First-principles data

* tetragonal CaTiO3, under uniaxial strain of +1.6% in the [100] direction: DFT-r2SCAN volume 11 Å3/atom; vs experimental value: unstrained CaTiO3 (I4/mcm): volume = 11.76 Å³/atom (298 K, diffraction)
* LaMn3Rh4O12 (lanthanum manganese rhodium oxide) [Im-3, no. 204]: r²SCAN+U volume 11 Å3/atom
* Ba2V2OSe2F2 [I4/mmm, no. 139]: DFT-r2SCAN volume 19 Å3/atom
* W1.25Nb3.75Si3 [I4/mcm], random alloy: DFT-r2SCAN volume 16 Å3/atom
* In3AlSb4 [P-43m]: r²SCAN+rVV10 volume 33 Å3/atom
* NbCr3Al2C2 (niobium chromium aluminum carbide) [P3m1, no. 156]: PET-OMat-S (machine-learned potential) volume 12 Å3/atom
* Mn3Fe4 [I4/mmm]: MEAM (force field) volume 12 Å3/atom
* Zr2Ti2N3 (zirconium titanium nitride) [C2/m, no. 12]: DFT-r2SCAN volume 12 Å3/atom
* intermetallic NbW2Rh3Al6 [Cmmm, no. 65]: DFT-r2SCAN volume 14 Å3/atom
* BaPrMn2O5 (barium praseodymium manganese oxide) [P4/mmm, no. 123]: r²SCAN+U volume 14 Å3/atom
* CaYIn2Te4 (calcium yttrium indium telluride) [P2/m, no. 10]: r²SCAN+rVV10 volume 32 Å3/atom
* CaTe (calcium telluride) [P6_3/mmc, no. 194]: DFT-r2SCAN volume 33 Å3/atom; vs experimental value: CaTe (Fm-3m): volume = 31.93 Å³/atom (diffraction)
* Rh7Sn3 [C2/m]: DFT-r2SCAN volume 15 Å3/atom
* Rb4NbO4 (rubidium niobium oxide) [C2/m, no. 12]: MACE-MPA-0 (machine-learned potential) volume 24 Å3/atom
* Y2Sc4Si3O2 [I4/mmm]: DFT-r2SCAN volume 19 Å3/atom
* 2H-VSe2 [P6_3/mmc, no. 194]: r²SCAN+rVV10 volume 21 Å3/atom
* Hf4O2N3 [Cm, no. 8]: MACE-MPA-0 (machine-learned potential) volume 13 Å3/atom
* ZrSnSe4 (zirconium tin selenide) [Cmc2_1, no. 36]: r²SCAN+rVV10 volume 27 Å3/atom
* Ge2SeTe [R3m, no. 160], biaxially strained by +3% in the (0001) plane: DFT (LDA) volume 26 Å3/atom
* intermetallic NbRh3 [Pm-3m, no. 221], biaxially strained by -1.5% in the (110) plane: HSE12 volume 14 Å3/atom; vs experimental value: unstrained NbRh3 (Pm-3m): volume = 14.34 Å³/atom (diffraction)
* B1 CdO, biaxially strained by -1% in the (110) plane: r²SCAN-L volume 13 Å3/atom; vs experimental value: unstrained CdO (Fm-3m): volume = 12.94 Å³/atom (diffraction)
* HfCoGe (hafnium cobalt germanide) [Pnma, no. 62]: DFT-r2SCAN volume 15 Å3/atom
* Na3YBi2Se6 [C2/m]: r²SCAN+rVV10 volume 26 Å3/atom
* intermetallic ZrSn6 [Fm-3m, no. 225]: AM05 volume 26 Å3/atom
* PtSiGe [P4/mmm, no. 123], 2/2 superlattice: PET-OMAD-S (machine-learned potential) volume 17 Å3/atom
* Y4B (yttrium boride) [Cmcm, no. 63]: DFT-r2SCAN volume 27 Å3/atom
* V3Cu2 [I4/mmm], at 9 GPa: DFT-PBEsol volume 12 Å3/atom
* RbTe3 (rubidium telluride) [C2/m, no. 12]: r²SCAN+rVV10 volume 39 Å3/atom
* Ta2Mn [I4/mcm]: DFT-HSE06 volume 17 Å3/atom
* PbNb6S16 (lead niobium sulfide) [Amm2, no. 38]: PET-OMat-S (machine-learned potential) volume 23 Å3/atom
* MnP-type CoAs: DFT-r2SCAN volume 13 Å3/atom; vs experimental value: volume = 13.52 Å³/atom (diffraction)
* Pb2Zn2S3Te [R3m, no. 160]: DFT-r2SCAN volume 28 Å3/atom